TiNb2Cd [P42/mmc, no. 131] | PBEsol+DMFT | Sommerfeld coefficient γ: 16.908 mJ/(mol K²)
MnFe14Ir [Cmmm, no. 65] | r²SCAN | ΔE_hull: 40 meV atom⁻¹ | E_coh: 4.75 eV per atom | density of states at the Fermi level: 0.57 per eV per atom | band value of the electronic specific heat coefficient: 21.6 mJ/(mol K²) | density: 8.76 g/cc | formation enthalpy with spin-orbit coupling: -0.023 eV per atom
CaB2 [P6/mmm] | r2SCAN, harmonic, at constant volume | constant-volume heat capacity at 298 K (r2SCAN, harmonic approximation): 54.3 J/(mol K)
parkerite-type Ni3Bi2S2 | r²SCAN | ΔE_hull: 0.0 meV atom⁻¹ | E_coh: 3.81 eV per atom | density of states at the Fermi level: 0.29 per eV per atom | band value of the electronic specific heat coefficient: 4.83 mJ/(mol K²) | density: 8.48 g/cc | formation enthalpy with spin-orbit coupling: -0.289 eV per atom [measured: Ni3Bi2S2 (parkerite, Pmc21): density 8.4 g/cm³]
Ba5CrN5 [C2/m, no. 12] | r2SCAN+rVV10 | C_V at 50 K: 79 J/(mol K) | C_V at 100 K: 143 J/(mol K) | C_V at 200 K: 204 J/(mol K) | C_V at 298 K: 231 J/(mol K) | C_V at 600 K: 261 J/(mol K) | C_V at 1000 K: 268 J/(mol K)
Sr2BiPoO6 [P21/c, no. 14] | r²SCAN | ΔE_hull: 22 meV atom⁻¹ | E_coh: 4.47 eV per atom | density of states at the Fermi level: 0.15 per eV per atom | band value of the electronic specific heat coefficient: 3.6 mJ/(mol K²) | density: 7.29 g/cc | formation enthalpy with spin-orbit coupling: -1.843 eV per atom
Cd2LaRh [Cmcm, no. 63], lattice parameters set to Mg2LaRh values | PBEsol+DMFT | Sommerfeld coefficient γ: 5.536 mJ/(mol K²)
Sr3Ag3Ga8 [Immm, no. 71] | r²SCAN | ΔE_hull: 29 meV atom⁻¹ | E_coh: 3.03 eV per atom | density of states at the Fermi level: 0.32 per eV per atom | band value of the electronic specific heat coefficient: 10.6 mJ/(mol K²) | density: 6.50 g/cc
Ti2RhCu [P4/mmm, no. 123] | r²SCAN | ΔE_hull: 65 meV atom⁻¹ | E_coh: 5.12 eV per atom | density of states at the Fermi level: 0.64 per eV per atom | band value of the electronic specific heat coefficient: 6.00 mJ/(mol K²) | density: 7.50 g/cc
La4Ag2ZnAl [R-3m, no. 166] | r²SCAN | ΔE_hull: 39 meV atom⁻¹ | E_coh: 3.61 eV per atom | density of states at the Fermi level: 0.93 per eV per atom | band value of the electronic specific heat coefficient: 17.60 mJ/(mol K²) | density: 6.48 g/cc
AuZn5 [P-62m, no. 189] | r²SCAN | ΔE_hull: 1 meV atom⁻¹ | E_coh: 1.92 eV per atom | density of states at the Fermi level: 0.15 per eV per atom | band value of the electronic specific heat coefficient: 2.10 mJ/(mol K²) | density: 9.99 g/cc | formation enthalpy with spin-orbit coupling: -0.127 eV per atom
zinc-blende InP [F-43m] | PET-OMAD-S (machine-learned potential) | average linear CTE at 300 K: 3.995 ppm/K | thermodynamic Grüneisen parameter γ_th at 300 K: 0.518 | Cp (300 K): 45.26 J/(mol K) | entropy at 298.15 K: 64.14 J/(mol K) [measured: linear thermal expansion coefficient 4.6 10⁻⁶/K (300 K), Grüneisen parameter 0.6 (high-temperature value, thermal expansion), heat capacity 45.2 J/(mol K) (zincblende, 300 K, labelled c_v), standard entropy 59.8 J/(mol K) (298.15 K, evaluated compilation)]
LaY2Rh [Cmcm, no. 63] | r²SCAN | ΔE_hull: 41 meV atom⁻¹ | E_coh: 4.87 eV per atom | density of states at the Fermi level: 1.14 per eV per atom | band value of the electronic specific heat coefficient: 10.76 mJ/(mol K²) | density: 6.02 g/cc
BaGaTeO6 [P-31c, no. 163] | r²SCAN | entropy of lattice vibrations at 50 K: 21.6 J/(mol K) | entropy of lattice vibrations at 100 K: 63.9 J/(mol K) | entropy of lattice vibrations at 200 K: 143.1 J/(mol K) | entropy of lattice vibrations at 298 K: 207.0 J/(mol K) | entropy of lattice vibrations at 600 K: 343.8 J/(mol K) | entropy of lattice vibrations at 1000 K: 453.6 J/(mol K)
Zn4InAs3 [R-3m, no. 166] | r²SCAN | ΔE_hull: 93 meV atom⁻¹ | E_coh: 2.25 eV per atom | density of states at the Fermi level: 0.11 per eV per atom | band value of the electronic specific heat coefficient: 2.08 mJ/(mol K²) | density: 5.87 g/cc
WFeNi2 [I-4m2, no. 119] | r²SCAN | ΔE_hull: 188 meV atom⁻¹ | E_coh: 5.39 eV per atom | density of states at the Fermi level: 0.88 per eV per atom | band value of the electronic specific heat coefficient: 8.28 mJ/(mol K²) | density: 12.51 g/cc | formation enthalpy with spin-orbit coupling: 0.102 eV per atom
tantalum monoarsenide (TaAs) [I41md, no. 109], under 4 GPa pressure | PBEsol | lowest q = 0 optical phonon frequency ν_opt (minus sign if imaginary): 128.5 cm-1 | average linear CTE at 300 K: 5.511 ppm/K | thermodynamic Grüneisen parameter γ_th at 300 K: 1.493 | Cp (300 K): 46.44 J/(mol K) | entropy at 298.15 K: 58.84 J/(mol K)
Ni2RhCu3 [P21/m, no. 11] | r²SCAN | ΔE_hull: 94 meV atom⁻¹ | E_coh: 4.31 eV per atom | density of states at the Fermi level: 0.81 per eV per atom | band value of the electronic specific heat coefficient: 11.46 mJ/(mol K²) | density: 9.71 g/cc
Zr3Ir2PdZnGa2 [Amm2, no. 38] | r²SCAN | ΔE_hull: 0.0 meV atom⁻¹ | E_coh: 5.59 eV per atom | density of states at the Fermi level: 0.44 per eV per atom | band value of the electronic specific heat coefficient: 9.27 mJ/(mol K²) | density: 10.44 g/cc | formation enthalpy with spin-orbit coupling: -0.854 eV per atom
V3W3B8 [Pmm2, no. 25] | r²SCAN | ΔE_hull: 22 meV atom⁻¹ | E_coh: 6.87 eV per atom | density of states at the Fermi level: 0.32 per eV per atom | band value of the electronic specific heat coefficient: 10.6 mJ/(mol K²) | density: 10.33 g/cc | formation enthalpy with spin-orbit coupling: -0.612 eV per atom
Ba2ScZrSe6 [Fm-3m, no. 225] | r2SCAN+rVV10 | ΔE_hull: 112 meV atom⁻¹ | E_coh: 4.95 eV per atom | density of states at the Fermi level: 0.36 per eV per atom | band value of the electronic specific heat coefficient: 8.4 mJ/(mol K²) | density: 5.17 g/cc
CaMg3Zn8 [R3m, no. 160] | r²SCAN | ΔE_hull: 30 meV atom⁻¹ | E_coh: 1.77 eV per atom | density of states at the Fermi level: 0.25 per eV per atom | band value of the electronic specific heat coefficient: 7.1 mJ/(mol K²) | density: 5.19 g/cc
TiNbPdAu [P4mm, no. 99] | r²SCAN | ΔE_hull: 71 meV atom⁻¹ | E_coh: 5.06 eV per atom | density of states at the Fermi level: 0.47 per eV per atom | band value of the electronic specific heat coefficient: 4.40 mJ/(mol K²) | density: 11.09 g/cc | formation enthalpy with spin-orbit coupling: -0.419 eV per atom
Ca2ScO3 [Immm, no. 71] | r²SCAN | ΔE_hull: 92 meV atom⁻¹ | E_coh: 5.92 eV per atom | density of states at the Fermi level: 0.28 per eV per atom | band value of the electronic specific heat coefficient: 3.90 mJ/(mol K²) | density: 3.79 g/cc
MgYPdCu [F-43m, no. 216] | PET-OMAD-S (machine-learned potential) | lowest q = 0 optical phonon frequency ν_opt (minus sign if imaginary): 81.33 cm-1 | average linear CTE at 300 K: 16.46 ppm/K | thermodynamic Grüneisen parameter γ_th at 300 K: 1.883 | Cp (300 K): 98.36 J/(mol K) | entropy at 298.15 K: 159.76 J/(mol K)
La4TcCl5 [C2/m, no. 12] | r2SCAN+rVV10 | ΔE_hull: 34 meV atom⁻¹ | E_coh: 4.93 eV per atom | density of states at the Fermi level: 0.32 per eV per atom | band value of the electronic specific heat coefficient: 7.6 mJ/(mol K²) | density: 4.61 g/cc
Sr2LaZn [P4mm] | r²SCAN | ΔE_hull: 57 meV atom⁻¹ | E_coh: 2.36 eV per atom | density of states at the Fermi level: 0.42 per eV per atom | band value of the electronic specific heat coefficient: 3.96 mJ/(mol K²) | density: 4.01 g/cc
CoFe2Se4 [C2/m, no. 12] | PBEsol+DMFT | Sommerfeld coefficient γ: 34.006 mJ/(mol K²)
Hg4TeSe2S [I-42m, no. 121] | r2SCAN, harmonic, at constant volume | constant-volume heat capacity at 298 K (r2SCAN, harmonic approximation): 193.6 J/(mol K)
HfTcCoSn [F-43m] | r²SCAN | ΔE_hull: 71 meV atom⁻¹ | E_coh: 5.44 eV per atom | density of states at the Fermi level: 0.02 per eV per atom | band value of the electronic specific heat coefficient: 0.24 mJ/(mol K²) | density: 11.8 g/cc | formation enthalpy with spin-orbit coupling: -0.287 eV per atom
Nb3Rh2Au [P4/mmm, no. 123] | r²SCAN | ΔE_hull: 13 meV atom⁻¹ | E_coh: 5.95 eV per atom | density of states at the Fermi level: 0.85 per eV per atom | band value of the electronic specific heat coefficient: 12.00 mJ/(mol K²) | density: 11.65 g/cc | formation enthalpy with spin-orbit coupling: -0.365 eV per atom
indium orthophosphate (InPO4) [I41/amd, no. 141] | PBEsol | average high-frequency dielectric constant: 3.475 | average linear CTE at 300 K: 6.395 ppm/K | CTE perpendicular to c at 300 K: 8.163 ppm/K | CTE ∥ c at 300 K: 2.858 ppm/K | thermodynamic Grüneisen parameter γ_th at 300 K: 1.041 | Cp (300 K): 102.66 J/(mol K)